Computed values

compound, symmetry, system, theory, remark, result, measured
zinc germanium nitride, R-3m, -1.2% biaxial strain in the (0001) plane, PBEsol, without LO-TO splitting, highest zone-center phonon frequency 643 cm⁻¹, "unstrained ZnGeN2 (Pna21): highest zone-centre phonon 785.9 cm⁻¹ (single crystal, polarized micro-Raman)"
ZrWN, P3m1, -, r²SCAN, -, "density of states within about 0.2 eV of the Fermi level 0.321 states/eV per atom; mean Fermi velocity 6.300 10⁵ m/s; Drude plasma energy (mean over directions) 5.066 eV; Drude plasma energy (in the basal plane) 4.833 eV; Drude plasma energy (along c) 5.501 eV; resistivity times mean free path, ρλ (mean over directions) 13.10 10⁻¹⁶ Ω m²", -
cuprite (copper(I) oxide), -, +1% uniaxial strain along [001], r²SCAN, -, volume 12.9 Å³ per atom, unstrained Cu2O (Pn-3m): volume 12.97 Å³/atom (diffraction)
USc2Zr2Pt5, Cmcm, no spin, r²SCAN, -, volume 19.4 Å³ per atom, -
2H-aluminium phosphide, -, -, PBEsol, -, shear modulus (Hill average) 44.31 GPa; Young's modulus (Hill average) 113.6 GPa; elastic constant C11 152.1 GPa; elastic constant C12 60.91 GPa; elastic constant C13 45.44 GPa, -
Li2PdIn, F-43m, -, r²SCAN, -, volume 16.0 Å³ per atom, -
half-Heusler LiCdAs, -, -, r2SCANh, -, theoretical least direct gap 0.88 eV; density 5.24 g/cm³, -
FeNiSi, P63/mmc, -, r²SCAN, -, density 7.07 g/cm³; energy above competing phases 41 meV/atom; cohesive energy 5.01 eV/atom; states at Fermi level 0.49 per eV per atom, -
NaSnP, P63mc, -, r²SCAN, -, net magnetic moment 0.00 μB per atom, -
Ba2ZrPbO6, P4/mmm, -3% uniaxial strain along [001], PBEsol, doubtful, hole mass (harmonic mean over directions) 0.606 m_e, -
CoBO3, R-3c, -, HSE06, -, theoretical band gap 3.27 eV, -
Ga-doped Ge (10^20.3 cm⁻³) grown at 700 °C, -, -, "HSE (25% exact exchange in Si, 33% in Ge) defect energies with mass action", -, log10 of the holes per cm³ 20.30; log10 of the solubility per cm³ 20.56, -
TiWN2, P-6m2, -, PBEsol, -, "density of states within about 0.2 eV of the Fermi level 0.222 states/eV per atom; mean Fermi velocity 2.398 10⁵ m/s; Drude plasma energy (mean over directions) 1.945 eV; Drude plasma energy (in the basal plane) 2.210 eV; resistivity times mean free path, ρλ (mean over directions) 34.90 10⁻¹⁶ Ω m²; resistivity times mean free path, ρλ (in the basal plane) 27.65 10⁻¹⁶ Ω m²", -
CsHfO(AsO4), Pna21, -, r²SCAN, -, "electronic permittivity 3.12; lowest optical vibration at Γ 35 cm⁻¹; highest vibration at Γ, with the longitudinal shift 924 cm⁻¹", -
pyrite-type rhodium diselenide, Pa-3, -, PBEsol with the coupling to phonons, -, Sommerfeld coefficient γ 10.49 mJ/(mol K²), -
Li3Pd2Bi2, R3m, pH: 7, "a Pourbaix diagram (r2SCAN, with tabulated energies of ions and oxides)", -, "driving force to decompose in water at pH 7 and 1.23 V 2.36 eV per atom; share of its atoms other than O and H that dissolve or leave as gas at pH 7 and 1.23 V 43 %; volume of the solids with oxygen that it turns into at pH 7 and 1.23 V, over its own 1.0", -